DFT results

Task: estimate the PBEsol result for a (10-10)-oriented Hf5Si3N surface (No. 193).
Answer: work function 4.41 eV

Q: What does r2SCAN give for a (110)-oriented spinel FeRh2S4 surface (top layer S, then Rh)?
A: The work function is 5.45 eV.

Q: What does r2SCAN give for a (001)-oriented Sb3Te2Se2 surface (No. 12) (14.3 Å thick film)?
A: The work function is 4.11 eV.

Task: estimate the r2SCAN result for a (10-10)-oriented hcp Au surface (No. 194) (top layer Au, then Au).
Answer: work function 5.17 eV
Measurements on Au (fcc, Fm-3m) find a work function of 5.26 eV (He I UPS).

Task: estimate the r2SCAN result for a (203)-oriented K2Ag4In3 surface (No. 12).
Answer: work function 3.35 eV

Task: estimate the r2SCAN result for a (11-21)-oriented CaAu2Zn3 surface (No. 191).
Answer: work function 3.93 eV

Q: What does r2SCAN give for a (001)-oriented ScPd2Sn2 surface (No. 59) (top layer ScSn, then Pd and Pd)?
A: The work function is 3.76 eV.

Task: estimate the r2SCAN result for a (100)-oriented Ba3Ta4O12 surface (No. 123).
Answer: work function 1.89 eV

Q: What does r2SCAN give for a (10-11)-oriented MnNb3S6 surface (No. 182) (top layer Nb, then S, S, Nb, S, S, Nb, S, S, Nb, S and Mn)?
A: The work function is 4.58 eV.

Task: estimate the r2SCAN result for a (011)-oriented Ag8GaAl2 surface (No. 11).
Answer: work function 4.42 eV

Q: What does r2SCAN give for a (211)-oriented Mo5Ge3 surface (No. 140)?
A: The work function is 4.55 eV.

Task: estimate the r²SCAN+rVV10 result for a (221)-oriented Na4PbBi3 surface (No. 51).
Answer: work function 3.28 eV